Computed values

Task: estimate the SCAN result for IrPtCuAl (F-43m, no. 216).
Answer: formation energy -0.65 eV per atom

Q: What does r²SCAN give for Ba4Zn4Al (P4_2/n, no. 86)?
A: The electrons per atom (filled shells, Ba 5p) is 6.0, the band centre from the Fermi level (filled shells, Ba 5p) is -14.27 eV, the electrons per atom (filled shells, Zn 3d) is 10, the band centre from the Fermi level (filled shells, Zn 3d) is -7.32 eV, the electrons per atom (filled shells, Al 3p) is 3.6 and the band centre from the Fermi level (filled shells, Al 3p) is -1.95 eV.

Task: estimate the r2SCAN with HSE06 band edges result for interstitial Sr in SrAgP (P63/mmc) (in the growth that favours it most) (remark: further charges may be stable).
Answer: formation energy with Fermi level at valence band top (charge +2) 3.69 eV and formation energy with Fermi level at valence band top (charge +1) 4.26 eV

Q: What does r2SCAN+rVV10 give for Sr5P4 (Cmce, no. 64)?
A: The elastic constant (C11) is 97.2 GPa, the elastic constant (C12) is 20.6 GPa, the elastic constant (C13) is 22.1 GPa, the elastic constant (C22) is 98.7 GPa, the elastic constant (C23) is 24.8 GPa and the elastic constant (C33) is 95.6 GPa.

Q: What does SevenNet-0 (machine-learned potential) give for Pb6ZnSe7 (I4/mmm) (remark: without LO-TO splitting)?
A: The highest zone-center phonon is 194 cm⁻¹.

As measured, TlInTe2 (I4/mcm) has a thermal conductivity of 0.5 W/(m K) (295 K).
Q: What does r2SCAN+rVV10 give for tetragonal TlInTe2 (I4/mcm, no. 140) (temperature: 300)?
A: The lattice thermal conductivity in its best direction at 300 K by the Boltzmann equation in r2SCAN is 1.01 W/(m K), the mean lattice thermal conductivity with one isotope of each element at 300 K by the Boltzmann equation in r2SCAN is 0.55 W/(m K), the share of the heat-carrying phonons' scattering that is by four-phonon collisions at 300 K by the Boltzmann equation in r2SCAN is 28.7 %, the free path beyond which half of the heat is carried at 300 K by the Boltzmann equation in r2SCAN is 3.9 nm, the lattice thermal conductivity along a at 300 K by the Boltzmann equation in r2SCAN is 0.31 W/(m K) and the lattice thermal conductivity along b at 300 K by the Boltzmann equation in r2SCAN is 0.31 W/(m K).

Task: estimate the r2SCAN with HSE06 band edges result for a vacancy on the sulfur sublattice (V_S) in Cu2MgTiS4 (I-42m, no. 121) (in the growth that favours it most).
Answer: formation energy with Fermi level in mid gap 3.21 eV

Task: estimate the r2SCAN+rVV10 result for NpCl2F5 (P-1).
Answer: energy above hull 48 meV/atom, cohesive energy 4.20 eV/atom, density 4.44 g/cm³ and formation energy with spin-orbit coupling -2.716 eV/atom

Q: What does r²SCAN give for Na substituting for Ca in PbFCl-type CaHCl (P4/nmm) (1 in 8)?
A: The net spin moment of the cell is 1 μB and the largest spin moment on one atom is 0.124 μB.

Q: What does r²SCAN give for LaScGaAl (F-43m, no. 216)?
A: The wavelength (dip in reflectance) is 480 nm and the reflectance (dip in reflectance) is 56 %.

Task: estimate the r²SCAN result for MgS (R3m, no. 160) (at 600 K).
Answer: lattice thermal conductivity within one 100 nm grain (a) 9.5 W/(m K), lattice thermal conductivity within one 100 nm grain (b) 9.5 W/(m K) and lattice thermal conductivity within one 100 nm grain (c) 8.1 W/(m K)

Task: estimate the HSE result for SrYCuTe2S (Cmcm, no. 63).
Answer: calculated band gap 1.25 eV

Task: estimate the r2SCAN+rVV10 result for Mo2Sb3P2 (P-1, no. 2).
Answer: formation energy -0.33 eV per atom

Task: estimate the r²SCAN result for Hf3NiC (Cmcm, no. 63).
Answer: field gradient Vzz (Ni) 4.85 ×10²¹ V/m², field gradient's asymmetry (Ni) 0.86, quadrupole coupling size (Ni) 19.0 MHz, highest NQR line (Ni) 10.6 MHz, field gradient Vzz (C) 0.51 ×10²¹ V/m² and field gradient's asymmetry (C) 0.08

Q: What does r²SCAN give for SmRh3C (Pm-3m, no. 221)?
A: The volume is 14.6 Å³ per atom.

Task: estimate the r²SCAN result for MgNiAl4 (I4/mcm, no. 140) (no spin).
Answer: formation energy -0.16 eV per atom

Task: estimate the r²SCAN result for RbOsF6 (R-3m, no. 166) (remark: without LO-TO splitting).
Answer: highest zone-center phonon 680 cm⁻¹

Task: estimate the r2SCAN with HSE06 band edges result for a sulfur atom occupying a phosphorus lattice site (S_P) in Ca3Si8P14 (P2_1/c, no. 14) (site 4e at 0.41 0.1 0.29) (remark: further charges may be stable).
Answer: transition level above valence band (+1/-1) 1.00 eV and transition level below conduction band (+1/-1) 0.53 eV

Task: estimate the r2SCAN+rVV10 result for Ba2Mg2Sb3 (C2/m, no. 12).
Answer: calculated band gap 0.47 eV

Q: What does r²SCAN give for 62SiO2-8.7Al2O3-17.4MgO-12SrO glass (mol%) (remark: a learned potential made the glass)?
A: The static dielectric constant is 6.309.

Q: What does r2SCAN with HSE06 band edges give for a phosphorus atom occupying a silicon lattice site (P_Si) in BaGeSi3O9 (P-6c2, no. 188) (in the growth that favours it most)?
A: The formation energy with Fermi level at valence band top (charge +1) is -2.37 eV and the formation energy with Fermi level at valence band top (charge -1) is 7.66 eV.

Q: What does r²SCAN give for a W3Mo/SiO2 stack (remark: a learned potential made the glass)?
A: The effective work function is 4.128 eV and the work function of the parted electrode is 4.102 eV.

Q: What does MS-PBEl give for a tantalum atom occupying an yttrium lattice site (Ta_Y) (site 1 of 3) in Y5Ag (P4/mmm, no. 123) (1 in 20) (remark: doubtful: it includes the strain energy of another functional's geometry)?
A: The substitution energy is 1.43 eV.

Task: estimate the r2SCAN+U and HSE06 result for NiCoP4O12 (C2/c).
Answer: highest polar longitudinal frequency 1371 cm-1